Computed values

formula & space group & case & method & remark & result & experiment \\
\hline
monoclinic MoReS$_6$Ti & Cm, No. 8 & sheet, 2 layers & rVV10 & - & cleaving energy 0.49 J/m^2 & - \\
triclinic AlGaMgSSe$_2$Te & P1, No. 1 & - & MS2 & doubtful: it includes the strain energy of another functional's geometry & enthalpy of formation -0.90 eV atom⁻¹ & - \\
cubic O$_8$Te$_3$Zr & Ia$\bar{3}$, No. 206 & - & HSE06, corrected for spin-orbit coupling & - & enthalpy of formation -1.61 eV atom⁻¹ & - \\
SrZr$_{0.75}$Ti$_{0.25}$O$_3$/PbZrO$_3$ heterostructure, coherently strained to (001)-oriented PbZrO$_3$ & - & - & a dielectric-dependent hybrid+SOC & - & valence band offset of SrZr$_{0.75}$Ti$_{0.25}$O$_3$ with respect to PbZrO$_3$ -0.970 eV; theoretical energy gap of SrZr$_{0.75}$Ti$_{0.25}$O$_3$ 4.610 eV; theoretical energy gap of PbZrO$_3$ 3.495 eV & - \\
trigonal ordered CdS$_{0.5}$Se$_{0.5}$ & P3m1, No. 156 & - & PBEsol & - & theoretical band gap 0.66 eV & - \\
WO2 & Fm-3m & - & r2SCAN & - & atomic volume 9.8 Å³/atom & WO2 (P21/c): volume 11.09 Å³/atom (diffraction) \\
monoclinic AsRuSe & P2$_1$/c, No. 14 & - & SCAN & doubtful: it includes the strain energy of another functional's geometry & enthalpy of formation -0.46 eV atom⁻¹ & - \\
tetragonal Ba$_2$In$_4$Pd$_3$Pt & P$\bar{4}$m2, No. 115 & - & r2SCAN & - & CIELAB lightness L* 85; CIELAB a* -5; CIELAB b* 20; chroma (C*$_{ab}$) 20 & - \\
trigonal As$_3$Ga$_2$In$_4$P$_3$ & P3m1, No. 156 & - & PET-OMAD-S (machine-learned potential) & - & atomic volume 25.0 Å³/atom & - \\
Ce3Ag4Sn4 & Immm & - & r2SCAN & - & size of the spin moment per cerium atom with spin-orbit interaction included 1.03 μ_B & - \\
monoclinic Pt$_4$Rh$_2$Sb & C2/m, No. 12 & - & r2SCAN & - & density of states at the Fermi energy 1.03 per eV per atom & - \\
tetragonal Co$_2$SnZn & P4/mmm, No. 123 & - & r2SCAN & - & net spin moment 0.00 μB/atom & - \\
LiTlSiF6 & P312 & - & r²SCAN shifted to the HSE06 gap & - & refractive index perpendicular to the c axis at 589 nm 1.52; index of refraction along c at a wavelength of 589 nm 1.51 & - \\
R-3m Bi2Se3(0001) on R3m GeTe(11-20) & - & - & r²SCAN+rVV10 & - & work of separation 0.265 J/m^2; shortest interatomic distance across the interface 3.26 Å; potential step due to the interface dipole 0.185 eV & - \\
CeThSe2 & I41/amd & - & r²SCAN+rVV10 & - & N(E$_F$) with SOC 0.78 per eV per atom & - \\
orthorhombic AgCa & Pnma, No. 62 & - & r2SCAN & - & n(Ag 4d) per atom summed over filled states 9.9; E$_F$-referenced center of mass of the occupied Ag 4d partial DOS -5.12 eV & - \\
monoclinic C$_3$Ge$_3$Si$_8$Sn$_2$ & Pm, No. 6 & at 4.5 GPa & r2SCAN & - & maximum distance from Sn to its first-shell neighbors 2.572 Å; volume change -4.013 % & - \\
rock-salt ScS & Fm-3m & - & PBEsol & - & atomic volume 17.0 Å³/atom & volume 17.23 Å³/atom (diffraction) \\
rhombohedral Ca$_3$MnO$_6$Zn(11$\bar{2}$0) surface & R$\bar{3}$c, No. 167 & - & r2SCAN & - & specific surface energy 1.18 J/m^2 & - \\
TaMo5 & C2/m & - & r2SCAN & - & bulk modulus 262 GPa & - \\
hexagonal CaCu$_3$Pt$_2$ & P6/mmm, No. 191 & - & r2SCAN & - & Cu NQCC (absolute value) 26.3 MHz; highest NQR transition frequency for Cu 13.2 MHz & - \\
orthorhombic BGa$_2$Ni$_8$ & Immm, No. 71 & - & r2SCAN & - & ρλ figure of merit along the worst transport axis 20.4 ×10⁻¹⁶ Ω m² & - \\
rhombohedral Br$_6$GeNa$_2$Sn & R3, No. 146 & - & r2SCAN & doubtful: this method may have relaxed the cell to another structure than the given one & lowest q = 0 optical phonon frequency ν$_{opt}$ (minus sign if imaginary) 26.21 cm^-1 & - \\
tetragonal BaBi$_2$Mn$_2$ & I4/mmm, No. 139 & - & r²SCAN+rVV10 & - & square root of the per-axis mean-square displacement (MSD) of Ba at 298 K 0.135 Å; square root of the per-axis mean-square displacement (MSD) of Mn at 298 K 0.122 Å; square root of the per-axis mean-square displacement (MSD) of Bi at 298 K 0.114 Å & - \\
hexagonal CaHgPb(10$\bar{1}$0) surface & P6$_3$/mmc, No. 194 & half a plane of Ca termination above HgPb & r2SCAN & - & outward relaxation of surface Ca atoms relative to the slab center -0.60 Å & - \\
tetragonal PS$_4$Y$_5$ & I4/m, No. 87 & - & r2SCAN & - & principal component of the electric field gradient at the phosphorus site 0.64 ×10²¹ V/m²; quadrupole asymmetry parameter for phosphorus 0.00; principal component of the electric field gradient at the sulfur site 0.44 ×10²¹ V/m²; quadrupole asymmetry parameter for sulfur 0.41; S NQCC (absolute value) 0.744 MHz; highest NQR transition frequency for S 0.382 MHz & - \\
tetragonal GaMgP & P4/nmm, No. 129 & - & r²SCAN+rVV10 & - & enthalpy of formation -0.40 eV atom⁻¹ & - \\
rhombohedral Al$_9$Ca$_2$La & R$\bar{3}$m, No. 166 & - & r2SCAN & - & a-axis lattice constant 5.653 Å; c-axis length 26.65 Å & - \\
CeOBr2 & P21/m & - & r²SCAN+rVV10 & - & m*$_e$ (∥ layers) 23 m₀; n-type DOS effective mass 26 m₀; effective density of states at the conduction band edge at room temperature 3.4e+21 per cm³; energy offset of the second conduction band from the first 0.00 eV; hole effective mass 2.9 m₀; m$_h$* (∥ layers) 2.7 m₀ & - \\
orthorhombic GaLa$_4$NSb & Cmcm, No. 63 & - & r²SCAN+rVV10 & - & La 5d projected DOS at the Fermi level (states/eV per La atom) 0.86; La 4f projected DOS at the Fermi level (states/eV per La atom) 0.12; Ga 4s projected DOS at the Fermi level (states/eV per Ga atom) 0.022; Ga 4p projected DOS at the Fermi level (states/eV per Ga atom) 0.63; Sb 5s projected DOS at the Fermi level (states/eV per Sb atom) 0.008; Sb 5p projected DOS at the Fermi level (states/eV per Sb atom) 0.10 & - \\
tetragonal BiSc$_2$ & I4/mmm, No. 139 & - & r2SCAN & metallic, and in good metals electrons carry most of the heat & B/G ratio 2.47; longitudinal wave velocity 3.88 km/s; speed of sound (transverse waves) 1.99 km/s; mean sound velocity v$_m$ 2.23 km/s; T$_{Debye}$ 227 K; minimum lattice contribution to the thermal conductivity 0.51 W m⁻¹ K⁻¹ & - \\
LaRhPdP2 & P4/nmm & - & r2SCAN & - & CIELAB lightness L* 68; CIELAB a* 8; CIELAB b* 2; chroma (C*$_{ab}$) 8 & - \\